{"formula": "TaNbCN", "sg": "Pmm2", "xc": "MACE-MPA-0 (machine-learned potential)", "remark": "without LO-TO splitting", "ω_max(Γ) [cm⁻¹]": 533}
{"formula": "PbZnS2", "sg": "P-4m2", "xc": "PET-OMat-S (machine-learned potential)", "remark": "without LO-TO splitting", "ω_max(Γ) [cm⁻¹]": 267}
{"formula": "rock-salt potassium fluoride", "xc": "r²SCAN+D3(BJ)", "remark": "without LO-TO splitting", "ω_max(Γ) [cm⁻¹]": 207, "measured": "highest zone-centre phonon 185.8 cm⁻¹"}
{"formula": "rock-salt NbC", "sg": "Fm-3m", "case": "-1.2% uniaxial strain along [110]", "xc": "MEAM (force field)", "remark": "without LO-TO splitting", "ω_max(Γ) [cm⁻¹]": 543, "measured": "unstrained NbC (Fm-3m): zone-centre TO phonon 17 THz (zone-centre optical mode, TO and LO not distinguished)"}
{"formula": "fluorite cerium dioxide", "case": "+1% biaxial strain in the (001) plane", "xc": "SevenNet-0 (machine-learned potential)", "remark": "without LO-TO splitting", "ω_max(Γ) [cm⁻¹]": 416, "measured": "unstrained CeO2 (cubic fluorite, Fm-3m): highest zone-centre phonon 464 cm⁻¹ (ceramic, 300 K, Raman scattering)"}
{"formula": "MgLi2In", "sg": "Fm-3m", "xc": "PBEsol", "remark": "without LO-TO splitting", "ω_max(Γ) [cm⁻¹]": 338}
{"formula": "MgZnSe2", "sg": "P3m1", "xc": "PET-MAD-S 1.6+D3(BJ) (machine-learned potential)", "remark": "without LO-TO splitting", "ω_max(Γ) [cm⁻¹]": 302}
{"formula": "BAl2PAs2", "sg": "P3m1", "xc": "PBEsol", "remark": "without LO-TO splitting", "ω_max(Γ) [cm⁻¹]": 630}
{"formula": "HfSiC2", "sg": "P-4m2", "xc": "PBEsol", "remark": "without LO-TO splitting", "ω_max(Γ) [cm⁻¹]": 747}
{"formula": "CaF2-type cobalt disilicide", "case": "at 10 GPa", "xc": "GFN1-xTB (tight binding)", "remark": "without LO-TO splitting", "ω_max(Γ) [cm⁻¹]": 384}
{"formula": "YSc2Al3N6", "sg": "C2", "xc": "PET-OMat-S (machine-learned potential)", "remark": "without LO-TO splitting", "ω_max(Γ) [cm⁻¹]": 687}
{"formula": "CsCuCdS2", "sg": "I-4m2", "xc": "r²SCAN+rVV10", "remark": "without LO-TO splitting", "ω_max(Γ) [cm⁻¹]": 272}